{"compound": "hexagonal Ca3SeC3", "space_group": "P-6m2, hexagonal", "method": "GGA-PBEsol", "lowest optical phonon at the zone centre (negative if imaginary) [cm⁻¹]": 77.42, "mean electronic relative permittivity": 5.883, "long-wavelength refractive index (mean over directions)": 2.425}
{"compound": "orthorhombic RbYSe2O6", "space_group": "Pnma, orthorhombic", "method": "r²SCAN", "density [g/cm³]": 4.04, "energy above competing phases [meV/atom]": -35, "cohesive energy [eV/atom]": 4.63}
{"compound": "Al(100) (Fm-3m)/LiOH(001) (P4/nmm) stack", "method": "r2SCAN+rVV10", "remark": "this method failed a lab check: work of separation", "work of separation [J/m²]": 0.238}
{"compound": "Fm-3m Li2Te(111) on F-43m GaAs(110), fit 2", "method": "r2SCAN+rVV10", "work of separation [J/m²]": 0.364, "shortest distance across [Å]": 2.51, "interface dipole [eV]": -0.894}
{"compound": "tetragonal InTiSc2N", "space_group": "P4/mmm, tetragonal", "method": "r²SCAN", "field gradient Vzz (Sc) [×10²¹ V/m²]": -5.89, "field gradient's asymmetry (Sc)": 0.21, "quadrupole coupling size (Sc) [MHz]": 31.3, "highest NQR line (Sc) [MHz]": 6.68, "field gradient Vzz (Ti) [×10²¹ V/m²]": -9.15, "field gradient's asymmetry (Ti)": 0.00}
{"compound": "Cs5PdAuO2", "space_group": "P4/mmm", "method": "HSE", "calculated band gap [eV]": 0.66}
{"compound": "monoclinic manganese metavanadate", "space_group": "C2/c, monoclinic", "method": "r2SCAN+U", "bulk over shear modulus": 1.91, "longitudinal sound speed [km/s]": 5.26, "transverse sound speed [km/s]": 2.92, "mean sound speed [km/s]": 3.25, "Debye temperature [K]": 401, "minimum lattice thermal conductivity [W/(m K)]": 1.1}
{"compound": "hexagonal strontium metaantimonate", "space_group": "P63/mcm, hexagonal", "method": "r²SCAN", "bulk modulus [GPa]": 102}
{"compound": "cubic CuNi7", "space_group": "Fm-3m, cubic", "method": "PBEsol+DMFT", "largest lasting moment of a d shell in the paramagnet [μB]": 0.325, "largest instantaneous moment of a d shell [μB]": 1.032, "mass enhancement of the quasiparticles": 2.283}
{"compound": "tetragonal PdAgF4", "space_group": "I4/mcm, tetragonal", "method": "r²SCAN", "nearest neighbours (Pd–F) [Å]": 1.95, "nearest neighbours (Ag–F) [Å]": 2.44}
{"compound": "Fm-3m PaN(100) on P41212 SiO2(001)", "method": "r2SCAN+rVV10", "shortest distance across [Å]": 2.26, "interface dipole [eV]": -3.11}
{"compound": "cubic BeZn7Te8", "space_group": "F-43m, cubic", "method": "r²SCAN", "electronic permittivity by r2SCAN": 7.70}
{"compound": "orthorhombic CrMnLiO4", "space_group": "Imma, orthorhombic", "method": "r2SCAN+U", "elastic constant (C11) [GPa]": 282, "elastic constant (C12) [GPa]": 68.4, "elastic constant (C13) [GPa]": 97.5, "elastic constant (C22) [GPa]": 224, "elastic constant (C23) [GPa]": 107, "elastic constant (C33) [GPa]": 222}
{"compound": "rhombohedral CoGeB2O6", "space_group": "R-3, rhombohedral", "method": "r2SCAN+U and HSE06", "static dielectric constant": 8.6}
{"compound": "Cs2RbNpF8", "space_group": "I-4m2", "method": "r²SCAN", "site moments (Np) [μB]": 1.80}
{"compound": "tetragonal Ru4CrTi3", "space_group": "P4/mmm, tetragonal", "system": "Ru-99 Mossbauer data", "method": "r²SCAN", "mean isomer shift against Ru metal [mm/s]": 0.01}
{"compound": "tetragonal NbNF", "space_group": "P4/mmm, tetragonal", "method": "r²SCAN", "least plasma energy over polarisations [eV]": 3.18, "ratio of the second-greatest to the greatest of the three principal plasma energies": 1, "share of sunlight that a flat surface absorbs [%]": 39, "transmittance of daylight through a film 10 nm thick [%]": 84, "plasmonic quality −ε1/ε2 at 633 nm": 2.99, "reflectance at 633 nm [%]": 56}
{"compound": "monoclinic C7H5ClO2", "space_group": "P21, monoclinic", "method": "r2SCAN+rVV10", "volume [Å³ per atom]": 10.2, "lab value": "volume = 11.10 Å³/atom (298 K, diffraction)"}
{"compound": "cubic barium iron niobate", "space_group": "Fm-3m, cubic", "system": "neutral point defect Va_{Nb}, periodic cell with 40 atoms", "method": "GGA-PBEsol", "remark": "not the ground state; doubtful: the moment doesn't fit the electron count, so bands are partly filled on this k-mesh", "net spin moment of the cell [μB]": 14.33, "largest spin moment on one atom [μB]": 3.164}
{"compound": "orthorhombic Zn2Ag4Zr3", "space_group": "Cccm, orthorhombic", "method": "r²SCAN", "colour CIELAB (L*)": 85, "colour CIELAB (a*)": -1, "colour CIELAB (b*)": 3, "colour CIELAB (C*)": 3}
{"compound": "rhombohedral GaFe", "space_group": "R-3m, rhombohedral", "system": "(11-20) surface plane", "method": "r²SCAN", "work function [eV]": 4.61}
{"compound": "rhombohedral Ga2CuPd4Ca", "space_group": "R-3m, rhombohedral", "method": "r²SCAN", "states at the Fermi level [per eV per atom]": 0.45}
{"compound": "paratellurite (tellurium dioxide)", "method": "HSE", "static dielectric constant": 19.3, "lab value": "static permittivity = 23.4 (single crystal, 298 K)"}
{"compound": "ZrCuSi", "space_group": "P4/nmm", "method": "r²SCAN", "electrons per atom (filled shells, Zr 4d)": 3.2, "band centre from the Fermi level (filled shells, Zr 4d) [eV]": -2.11, "electrons per atom (filled shells, Cu 3d)": 9.7, "band centre from the Fermi level (filled shells, Cu 3d) [eV]": -3.76, "electrons per atom (filled shells, Si 3p)": 3.3, "band centre from the Fermi level (filled shells, Si 3p) [eV]": -3.27}
{"compound": "MgSnPAs", "space_group": "I212121", "method": "r²SCAN", "hole mass (harmonic mean over directions) [m_e]": 0.268, "shear modulus (Hill average) [GPa]": 27.44, "Young's modulus (Hill average) [GPa]": 71.15, "Poisson's ratio (Hill average)": 0.296, "longitudinal speed of sound in a polycrystal [km/s]": 4.906}
{"compound": "double perovskite NbCoSr2O6", "space_group": "Fm-3m, cubic", "method": "r2SCAN+U", "highest polar longitudinal frequency [cm-1]": 779}
{"compound": "trigonal tin ditelluride", "space_group": "P-3m1, trigonal", "method": "r2SCAN+rVV10", "states at the Fermi level per eV per atom of its element (Sn 5s)": 0.10, "states at the Fermi level per eV per atom of its element (Sn 5p)": 0.020, "states at the Fermi level per eV per atom of its element (Te 5s)": 0.007, "states at the Fermi level per eV per atom of its element (Te 5p)": 0.40}
{"compound": "HfPt deposited on a-HfO2", "method": "r2SCAN with HSE06 band edges", "remark": "a learned potential made the glass; doubtful", "hole barrier [eV]": 4.28}
{"compound": "monoclinic C11H14O4", "space_group": "P21, monoclinic", "method": "r2SCAN+rVV10", "mean Bader charge (C) [e]": 0.20, "mean Bader charge (H) [e]": 0.18, "mean Bader charge (O) [e]": -1.18}
{"compound": "SrAgPtSi2", "space_group": "I-4m2", "method": "rMS-RPBEl", "formation energy [eV per atom]": -0.51}
{"compound": "monoclinic Rh3TaTi2", "space_group": "P2/m, monoclinic", "method": "r²SCAN", "net magnetic moment [μB per atom]": 0.00}
{"compound": "hexagonal RuZrY", "space_group": "P-62m, hexagonal", "method": "r²SCAN", "calculated band gap [eV]": 0.00}